Computed values

compound & space group & case & method & remark & result & experiment \\
\hline
niobium diselenide (NbSe$_2$) & Pa-3 & - & HSE06+D3(BJ) & - & transverse sound velocity v$_t$ of the polycrystalline aggregate 2.340 km/s; θ$_D$ from elastic constants 286.5 K & NbSe2 (layered hexagonal, P63/mmc): Debye temperature = 224 K (single crystal, calorimetric, specific heat) \\
Tl$_4$InBr$_5$ & I4/m & (110) facet, d$_{slab}$ = 7.3 Å & HSE06 & - & calculated lowest direct band-gap energy E$_{dir}$ 3.049 eV & - \\
LaBiH$_2$I$_4$ & C2/m & - & rVV10 & - & E$_f$ -1.0 eV atom⁻¹ & - \\
BaMgHg2Al2 & P-3m1 & - & BEEF-vdW & - & minimum optical phonon frequency ω$_{min}$ at the Γ point (imaginary modes negative) 32.53 cm^-1 & - \\
YRuRh2C & P4/mmm & - & r2SCAN & - & single-crystal elastic constant C11 359 GPa; single-crystal elastic constant C12 135 GPa; single-crystal elastic constant C13 144 GPa; single-crystal elastic constant C33 404 GPa; single-crystal elastic constant C44 104 GPa; single-crystal elastic constant C66 54.7 GPa & - \\
Mg2ZnS3 & Cc & self-trapped electron & r2SCAN & no self-trapped carrier was found & E$_{trap}$ 0.00 eV & - \\
Ba9Y2Si6O24 & R-3 & - & HSE06 & - & calculated E$_g$ (direct) 6.41 eV; bandgap calculated with spin–orbit coupling (SOC) 6.27 eV & - \\
Te$_3$SeO$_8$ & P-1 & - & r²SCAN+rVV10 & - & V$_{zz}$(Se) -35.9 ×10²¹ V/m²; η of the EFG at Se 0.10 & - \\